Computed values

At the r2SCAN+rVV10 with HSE06 band edges level, hydrogen in an interstitial position (H_i) in Mg3TeSe2 [#9] shows a (+1/−1) charge transition level above the VBM of 1.47 eV and a (+1/−1) charge transition level below the CBM of 1.77 eV.

According to DFT-r2SCAN, ZnSc4N2S [P-6m2] has an interband imaginary permittivity ε″ at 0.5 eV of 24, an interband imaginary permittivity ε″ at 0.75 eV of 43, an interband imaginary permittivity ε″ at 1 eV of 30, an interband imaginary permittivity ε″ at 1.25 eV of 9.3, an interband imaginary permittivity ε″ at 1.5 eV of 7.4 and an interband imaginary permittivity ε″ at 2 eV of 7.0.

At the r2SCAN+U level, CoAl4B2O10 [#14] shows a Curie–Weiss θ of 0.60 K.

At the DFT-HSE06 level, BaCo3(CO3)4 [R3] shows a theoretical minimum direct band gap of 4.64 eV.

According to DFT-r2SCAN, lithium orthogermanate [#63] (remark: without LO-TO splitting) has a maximum zone-center phonon frequency (no LO-TO splitting) of 764 1/cm. Experimentally, Li4GeO4 (Cmcm) has a highest zone-centre phonon of 763 cm⁻¹ (powder, Raman at room temperature).

According to r2SCAN+U, Na5W14O44 [#2] has a tungsten 5d density of states at the Fermi energy per eV per tungsten atom of 0.15 and an oxygen 2p density of states at the Fermi energy per eV per oxygen atom of 0.017.

According to DFT-HSE06, BaSr4Si2Se4 [#11] has a theoretical band gap of 1.57 eV.

At the DFT-PBEsol level, YZnSb [#194] shows a wavenumber of the lowest-lying optical phonon at the Brillouin zone centre (negative if imaginary) of 48.29 1/cm.

According to DFT-r2SCAN, TaMn4Rh [#216] has a distance between nearest manganese atoms of 2.42 angstrom, a shortest Mn–Rh distance of 2.86 angstrom and a shortest Ta–Mn distance of 2.87 angstrom.

According to r2SCAN+rVV10, WC-type ZrTe (10-11) with a delafossite PtCoO2 (0001) overlayer has a shortest film–substrate distance of 2.41 angstrom.

At the DFT-r2SCAN level, Sr6Pd5O15 [C2] shows an effective mass of electrons of 3.90 m_e.

According to DFT-r2SCAN, Ag4Au2In [C2/m] has a density of states at the Fermi level of 0.31 per eV per atom.